Simulation summary

DFT-PBEsol run on Cd5Hg2STe6 in Cm, +2.4% biaxial strain in the (001) plane (remark: doubtful: the gap is so narrow that the bands may be crossed or inverted) finished: calculated Eg (direct) = 0.142 eV
HSE06+D3(BJ) run on C2F6Se in P21/m, at 3 GPa finished: calculated Eg (direct) = 4.294 eV
DFT-HSE06 run on Mo3S2SeTe3 in Cm, two-dimensional (2D) nanosheet, 2 layers thick finished: calculated Eg (direct) = 1.235 eV
GW (G0W0@r²SCAN) run on MgCd2Hg2Te5 in Imm2, +4.5% biaxial strain in the (001) plane, other dimensions held finished: calculated Eg (direct) = 0.644 eV
DD-RSH-CAM run on wolframite-type magnesium molybdate finished: calculated Eg (direct) = 5.125 eV; vs experimental value: MgMoO4 (C2/m): optical gap 4.97 eV (the energy at which the edge's Urbach tails converge, from 100 to 500 K, by optical absorption, on a single crystal)
DD-PBE0 run on GeS2 in P42/nmc finished: calculated Eg (direct) = 2.576 eV
DFT-HSE06 run on MgGa2SnAs4 in I-42m finished: calculated Eg (direct) = 1.119 eV
HSE06+D3(BJ) run on N3SO2F (fluorosulfuryl azide) in Cc, at 1 GPa finished: calculated Eg (direct) = 6.312 eV
DFT-HSE06 run on Ga3AlAs2Sb2 in P3m1 finished: calculated Eg (direct) = 0.225 eV
AM05 run on scheelite strontium tungstate in I41/a, -3.6% (110) biaxial strain, out-of-plane dimension fixed finished: calculated Eg (direct) = 4.381 eV
DFT-HSE06 run on AuO in P21/c, (1 1 0) facet, 14.0 Å thin film finished: calculated Eg (direct) = 0.933 eV
DFT-HSE06 run on BeZn2Se3 in P3m1 finished: calculated Eg (direct) = 2.974 eV